Computed values

| formula | space group | case | theory | remark | result | observed |
|---|---|---|---|---|---|---|
| Ga4AsP2Bi | P-42m | - | DFT-LDA | - | enthalpy of mixing ΔH_mix from the P-43m end members Ga4As3Bi and Ga4P3Bi 2.871 meV per atom | - |
| Ca3LaSb3 | P213 | - | HSE06 hybrid DFT | - | calculated VBM–CBM gap 1.22 eV | - |
| TlAlPAs | Pmm2 | - | MS1 | - | V/N 25.2 A^3/atom | - |
| TiB | Cmcm | - | r2SCAN meta-GGA | - | Ti 3d PDOS at E_F (states/eV/Ti atom) 0.82; B 2p PDOS at E_F (states/eV/B atom) 0.074 | - |
| CoAsO4 | C2/m | - | G0W0+BSE | - | first bright exciton energy E_X 3.992 eV | - |
| Li4GaRhO6 | C2 | - | r2SCAN meta-GGA | - | resistivity–mean free path product along the worst axis 162 ×10⁻¹⁶ Ω m²; spin polarization of the current -100 % | - |
| hexagonal GaN (10-10) covered by ZnPtF6 (01-12) | - | - | r2SCAN+rVV10 | - | work of separation (WoS) 0.94 J/m²; shortest film–substrate distance 1.94 angstrom; interface dipole barrier 1.91 eV | - |
| GaNbO4 | C2/m | Nb vacancy | HSE06 hybrid DFT | further charges may be stable | trap level E_t − E_v (2−/5−) 3.62 eV; trap depth E_c − E_t (2−/5−) 1.50 eV | - |
| NiRh4CuAl2 | P4/mmm | - | r2SCAN with spin–orbit coupling | - | orbital magnetic moment of nickel with spins along c 0.081 μB; orbital magnetic moment of copper with spins along c -0.003 μB; Ni orbital magnetic moment (spin quantization axis along a) 0.086 μB; Cu orbital magnetic moment (spin quantization axis along a) 0.001 μB | - |
| Cr2B3 | Cmcm | - | SevenNet-l3i5 (machine-learned potential) | - | V/N 7.9 A^3/atom | volume 8.10 Å³/atom (diffraction) |
| Be4Si3C5(001) surface | I-4m2 | - | r2SCAN meta-GGA | - | E_surf 2.41 J/m² | - |
| IrGe | R-3m | - | DFT (PBEsol) | without LO-TO splitting | ω_max(Γ) 238 cm⁻¹ | - |
| La2Cu2GeSn | P-6m2 | - | PBEsol+SOC | doubtful: the average over energy may be far from the value at the Fermi level itself, and can even change the other way | density of states N(E) averaged over approximately E_F ± 0.2 eV 0.396 states/eV per atom | - |
| Hf4Fe3Ru | P4/mmm | - | r2SCAN meta-GGA | - | Hf 5d PDOS at E_F (states/eV/Hf atom) 0.16; Fe 3d PDOS at E_F (states/eV/Fe atom) 0.23; Ru 4d PDOS at E_F (states/eV/Ru atom) 0.069 | - |
| Bi4Te5S | Cm | electrons | r2SCAN with spin–orbit coupling | The undoped crystal's own electrons and holes change the coefficient by 10 μV/K or more up to 10¹⁹ per cm³ at 300 K, up to 10¹⁹ at 600 K and up to 10²⁰ at 900 K, and the second set's often at heavier doping and lower temperature too. Those values hang on the gap, and on giving electrons and holes the same relaxation time. r2SCAN usually makes a gap too narrow. HSE06 gives these bands a gap of 0.04 eV | maximum S²σ/τ at room temperature 3.7 ×10¹⁰ W/(m K² s); maximum S²σ/τ at 600 K 7.3 ×10¹⁰ W/(m K² s); maximum S²σ/τ at 900 K 14 ×10¹⁰ W/(m K² s) | - |
| C6H6CdINO3 | P-1 | free carriers (electrons) | HSE06 with spin–orbit coupling | The electrons are so heavy that they may hop rather than move in bands, which the calculation assumes | thermopower S with 1e+18 carriers/cm³ at room temperature -686 μV K⁻¹; thermopower S with 1e+19 carriers/cm³ at room temperature -488 μV K⁻¹; thermopower S with 1e+20 carriers/cm³ at room temperature -289 μV K⁻¹; thermopower S with 1e+21 carriers/cm³ at room temperature -88 μV K⁻¹ | - |